Computed values

GGA-PBEsol gives Cs_K^{0} in tetragonal CsKH2F4 (space group I422) (32-atom supercell at +1.6% (001) epitaxial strain) a theoretical largest eigenvalue gap in the neighborhood of the Fermi level of 6.647 eV and a theoretical energy separation between the highest filled and lowest empty states of 6.647 eV.

PET-OMat-S (machine-learned potential) predicts that tetragonal Ca2PbN2 (space group I4/mmm) has an average volume per atom of 18 Å³/atom.

HSE gives CuSbF6 (space group R-3) a theoretical band gap E_g of 0.8 eV.

r2SCAN+rVV10 predicts that BiRe3O12 (space group P63/m) has an E_f of -1.7 eV per atom.

GGA-PBE gives gamma-MnO2 (space group C2/m) a mass density of 4.88 g/cm³, an energy relative to competing phases of -114 meV atom⁻¹ and a crystal binding energy relative to isolated atoms of 5.06 eV per atom. As measured, MnO2 (phase not stated) has a cohesive energy of 4.5 eV per atom. As measured, MnO2 (pyrolusite, P42/mnm) has a density of 5.233 g/cm³ (298 K, X-ray cell volume).

GGA-PBEsol predicts that trigonal CaMg2Bi2 (space group P-3m1) has a lowest ω_opt(Γ) (< 0 if imaginary) of 57.59 cm^-1, a lattice thermal conductivity at 300 K, averaged over x, y and z of 3.839 W/mK, an in-plane (⊥ c) lattice thermal conductivity at 300 K of 3.773 W/mK, a κ_ph ∥ c at 300 K of 3.971 W/mK and a directionally averaged lattice thermal conductivity at 300 K without isotope scattering of 3.857 W/mK. In experiments on CaMg2Bi2 (P-3m1), the thermal conductivity is 2.9 W/(m K) (polycrystal, 302 K, less the electrons' part) and the thermal conductivity is 2.91 W/(m K) (polycrystal, 295 K, less the electrons' part, measured total less Wiedemann-Franz electronic part).

r2SCAN+U gives Fe4Cr2O9 (space group Cm) a theoretical band gap E_g of 1.5 eV.

PET-OMAD-S (machine-learned potential) gives face-centered cubic Pb a polycrystalline Poisson's ratio ν (Hill average) of 0.403, a longitudinal wave speed c_L in a polycrystal of 2.084 km s⁻¹, an aggregate shear-wave velocity V_S of 0.840 km s⁻¹ and a θ_D^el of 91.10 K. Measurements on Pb (Fm-3m) find a Poisson's ratio of 0.44 (fcc), a longitudinal speed of sound of 1960 m/s (bulk material), a transverse speed of sound of 0.7 km/s (rolled) and a Debye temperature of 105 K (fcc).

GGA-PBE predicts that a two-dimensional structure of hexagonal MoSeTe (space group P63mc) (1-layer) (remark: doubtful: it includes the strain energy of another functional's geometry) has an E_f of -0.5 eV per atom.

GGA-PBEsol gives tetragonal SrMg3Zn (space group P4/nmm) an average volume per atom of 25 Å³/atom.

PET-OMat-S (machine-learned potential) gives cubic Na2Te (space group Fm-3m) (biaxially strained by -2.4% in the (001) plane) a strain energy per atom of 4.101 meV atom⁻¹ and an average in-plane stress (tensile positive) of -0.884 GPa.

GGA-PBEsol predicts that hexagonal LaIr3B2 (space group P6/mmm) has a mass density of 14.97 g/cm³, an average nearest-neighbor distance ⟨d_NN⟩ of 2.362 Å, an a of 5.541 Å, a c lattice constant of 3.075 Å and a mean distance between the iridium site and the 4 closest atoms of 2.219 Å. When LaIr3B2 (P6/mmm) is measured, a = 5.543, c = 3.116 Å (CeCo3B2 type).

PBE0 gives cubic Cs2TlInF6 (space group Fm-3m) an E_f of -2.6 eV per atom.

r²SCAN gives Sr3MgNb2O9 (space group P-3m1) a mass density of 5.32 g/cm³ and a crystal binding energy relative to isolated atoms of 6.24 eV per atom. Measurements on Sr3MgNb2O9 (P-3m1) find a density of 5.378 g/cm³ (hexagonal perovskite, ceramic, X-ray density).

r2SCAN+rVV10 predicts that cubic Dy3InC (space group Pm-3m) has a mass density of 8.73 g/cm³ and a D(E_F) of 0.08 per eV per atom.

HSE (33% exact exchange) with PBEsol spin-orbit shift predicts that CuI, doped with 10^15.1 cm⁻³ S and 10^15 cm⁻³ Cd, grown at 350 °C with anion share 0.75 has an E_A − E_V of 0.294 eV.

r2SCAN+rVV10 gives α-CdSO4 (space group Pmn21) a mass density of 4.82 g/cm³, an energy relative to competing phases of -111 meV atom⁻¹ and a crystal binding energy relative to isolated atoms of 4.22 eV per atom. Experiment gives it a density of 4.69 g/cm³ (293 K).

GGA-PBE predicts that delta-TiH2 (space group Fm-3m) (at p = 2 GPa) has an average volume per atom of 7 Å³/atom. Experimentally, TiH2 (Fm-3m) at ambient pressure has a volume of 7.25 Å³/atom (diffraction).

GGA-PBEsol gives tetragonal TiAgIr2 (space group P4/mmm) a lowest ω_opt(Γ) (< 0 if imaginary) of 101.3 cm^-1, a basal-plane resistivity due to electron-phonon scattering at 300 K of 24.94 micro-ohm cm, a c-axis electron-phonon resistivity at 300 K of 35.06 micro-ohm cm, a dimensionless electron–phonon coupling λ_el-ph of 0.392 and an electron mean free path at 300 K of 4.623 nm.

r²SCAN predicts that orthorhombic TaNiB (space group Cmcm) has a modulus of elasticity in shear of 164.6 GPa and a Young's modulus (Y) of 411 GPa.

PBEsol+DMFT at 1200 K, paramagnetic gives double perovskite Nd2NiRuO6 (double counting: following, kelvin: 1200) (remark: 4f levels left out; 4f moments left out) a gap in the paramagnetic DMFT spectral function of 0.7 eV, a largest screened local moment along one axis from paramagnetic DMFT of 1.8 Bohr magnetons and a maximum DMFT instantaneous local moment √⟨m_z²⟩ of 2.03 Bohr magnetons.

time-dependent LDA gives HfTaN2 (space group P63/mmc) a main EELS peak energy (TDDFT) of 25.3 eV.

GGA-PBE predicts that hexagonal NaLiTe (space group P63/mmc) has a magnetic moment of 0.0 μB/atom.

r²SCAN predicts that orthorhombic CsGaH2 (space group Pnma) has a mass density of 3.81 g/cm³, an energy relative to competing phases of -34 meV atom⁻¹ and a crystal binding energy relative to isolated atoms of 2.37 eV per atom.